CH$_3$NH$_3$AsO$_2$·H$_2$O (space group P2$_1$, #4); r²SCAN+rVV10; electrons per atom (filled shells, As 4p) 1.8; band centre from the valence band top (filled shells, As 4p) -3.63 eV; electrons per atom (filled shells, O 2p) 5.0; band centre from the valence band top (filled shells, O 2p) -3.28 eV; electrons per atom (filled shells, N 2p) 3.8; band centre from the valence band top (filled shells, N 2p) -7.31 eV
NiPdSc$_2$ (space group P4/mmm, #123); DFT-r2SCAN; permittivity at 633 nm (ε1) -1.9; permittivity at 633 nm (ε2) 8.1
P-6m2 WN(0001) on P-3m1 BaMg2Bi2(0001); r²SCAN+rVV10 (remark: this method failed a lab check: work of separation); work of separation 2.28 J/m²
NbO$_4$Sr$_2$ (space group I4/mmm, #139); DFT-r2SCAN; lowest optical phonon at the zone centre (negative if imaginary) 93.62 cm⁻¹
CaMgO$_8$Sc$_4$ (space group R3m, #160), Zr$_{Sc}$ defect (4-fold site), on 1 of 16 sublattice sites; MS1; calculated widest gap near the Fermi level 4.423 eV; calculated gap between filled and empty levels 0.000 eV
Er$_2$O$_4$SSi (space group Cmce, #64); DFT-r2SCAN; rms displacement along one axis at 298 K (Er) 0.067 Å; rms displacement along one axis at 298 K (Si) 0.059 Å; rms displacement along one axis at 298 K (O) 0.080 Å; rms displacement along one axis at 298 K (S) 0.077 Å
rhombohedral Al$_2$O$_3$(0001) covered by Yb$_3$Si$_5$(10$\bar{1}$0); r²SCAN+rVV10 (remark: this method failed a lab check: work of separation); work of separation 1.45 J/m²
Ra2TiTaO6 (space group I4/mmm); DFT-HSE06; sizes of the largest moments within atomic spheres (Ti) 0.69 μB
Al$_3$Pt$_7$ (space group C2/m, #12); DFT-r2SCAN; unscreened plasma energy of free electrons 3.45 eV; least unscreened plasma energy over polarisations 3.06 eV; lowest plasmon 20.68 eV; sunlight absorbed by an opaque piece 41 %; daylight through a 10 nm film 19 %; width of hyperbolic range 0.00 eV
LiRbS$_3$Ti (space group C2/c, #15); DFT-r2SCAN; hole mass (at 18° from [101]) 0.46 m_e; hole mass (at 16° from [10−1]) 1.1 m_e; hole mass (along b) 17 m_e
shandite-type In$_2$Ni$_3$S$_2$; DFT-r2SCAN (remark: metallic, and in good metals electrons carry most of the heat); electronic thermal conductivity by Wiedemann Franz at 300 K 29 W/(m K); bulk over shear modulus 2.13; longitudinal sound speed 4.51 km/s; transverse sound speed 2.42 km/s; mean sound speed 2.70 km/s; Debye temperature 319 K; minimum lattice thermal conductivity 0.82 W/(m K)
Ge$_2$MnNa$_4$Se$_6$ (space group C2, #5); DFT-r2SCAN; energy above hull 2 meV/atom; cohesive energy 3.30 eV/atom; density 4.05 g/cm³ [experimental value: Ge2MnNa4Se6 (monoclinic): density = 4.061 g/cm³ (220 K, calculated from X-ray cell)]
Li$_3$NaS$_4$Ti (space group P$\bar{4}$3m, #215); DFT-r2SCAN; field gradient Vzz (S) -0.37 ×10²¹ V/m²; field gradient's asymmetry (S) 0.00; quadrupole coupling size (S) 0.616 MHz; highest NQR line (S) 0.308 MHz
Ti5Ge3C (space group P63/mcm); DFT-r2SCAN; plasma energy 2.7 eV; root mean square Fermi speed 0.26 ×10⁶ m/s; coupling weighted logarithmic mean phonon energy 20 meV; coupling weighted root mean square phonon energy 27 meV; lambda times mean square phonon energy 330 meV²; phonon energy below which half of lambda lies 20 meV
layered perovskite lanthanum dititanate (space group P2$_1$, #4); DFT-r2SCAN; static dielectric constant 61.4 [experimental value: static permittivity = 50 (ceramic)]
FeFr$_3$H$_6$ (space group Fm$\bar{3}$m, #225); DFT-r2SCAN; Curie Weiss temperature -0.89 K
C11H18O3S2 (space group C2); r²SCAN+rVV10; elastic constant (C46) -1.9 GPa
C$_{18}$H$_{28}$FeN$_{14}$O$_2$Se$_2$ (space group P$\bar{1}$, #2); r²SCAN+rVV10; magnetic moment 0.00 μB/atom
trigonal CeYGeCl$_{2}$ (space group P3m1); r²SCAN+rVV10; electrons per atom (filled shells, Ce 5d) 1.8; band centre from the valence band top (filled shells, Ce 5d) -2.98 eV; electrons per atom (filled shells, Ce 4f) 1.2; band centre from the valence band top (filled shells, Ce 4f) -0.13 eV; electrons per atom (filled shells, Y 4d) 1.7; band centre from the valence band top (filled shells, Y 4d) -2.73 eV
O$_6$PbSrTc$_2$ (space group R32, #155); DFT-r2SCAN; formation energy -1.96 eV/atom
AlLaO$_5$Sr$_2$ (space group Ima2, #46), site: Sr2; r²SCAN+U ΔSCF, scaled to measurement; estimated energy of Ce³⁺'s lowest 4f-5d absorption 2.71 eV
CsH$_9$NaRe (space group Pnma, #62); DFT-r2SCAN; formation energy -0.31 eV/atom
(114)-oriented As$_4$GeHg$_2$Si surface (space group I$\bar{4}$, #82); r²SCAN+rVV10; surface energy 0.67 J/m2
LiMoNaO$_4$ (space group I$\bar{4}$, #82); PET-MAD-S 1.6 (machine-learned potential); volume 15.9 Å³/atom
iodyl disulfate (space group P2$_1$/c, #14), Li$_{i}$ defect, chemical potential limit: equilibrium with host decomposition phases; r²SCAN+rVV10 with HSE06 band edges (remark: further charges may be stable); formation energy with Fermi level at valence band top (charge +1) -1.19 eV; formation energy with Fermi level at valence band top (charge 0) 2.23 eV
FrOH·H$_2$O (space group Cmc2$_1$, #36); DFT-r2SCAN; mean Bader charge (Fr) 0.89 e; mean Bader charge (O) -1.34 e; mean Bader charge (H) 0.59 e
potassium trihydrogen selenite (space group Pbcn, #60); DFT-PBEsol; calculated least direct gap 4.55 eV [experimental value: optical gap = 4.88 eV (single crystal, 293 K, optical absorption edge)]
In$_4$Mg$_3$Zr (space group I4/mmm, #139); DFT-r2SCAN; states at the Fermi level 0.42 per eV per atom
BP(110) covered by V$_2$AlC(0001); r²SCAN+rVV10; shortest distance across 2.14 Å; interface dipole -0.479 eV
amorphous Zn$_{28.3}$Ga$_{17.4}$O$_{54.3}$; r²SCAN+rVV10 (remark: a learned potential made the glass; this method failed its lab check; its conductivities tend to be low); Allen-Feldman thermal conductivity (100 K) 0.481 W/(m K); Allen-Feldman thermal conductivity (150 K) 0.613 W/(m K); Allen-Feldman thermal conductivity (200 K) 0.698 W/(m K); Allen-Feldman thermal conductivity (250 K) 0.756 W/(m K); Allen-Feldman thermal conductivity (400 K) 0.843 W/(m K); Allen-Feldman thermal conductivity (500 K) 0.869 W/(m K)
CaO$_8$P$_2$Zr (space group I$\bar{4}$m2, #119); a hybrid's calculation of manganese's light (HSE06 ΔSCF on r²SCAN+U's structure, scaled to measurement); energy of Mn²⁺'s emission 2.45 eV
CaMnO$_6$Te (space group P$\bar{3}$1c, #163); r²SCAN+U; bulk over shear modulus 1.90; longitudinal sound speed 6.47 km/s; transverse sound speed 3.59 km/s; mean sound speed 4.00 km/s; Debye temperature 515 K; minimum lattice thermal conductivity 1.4 W/(m K)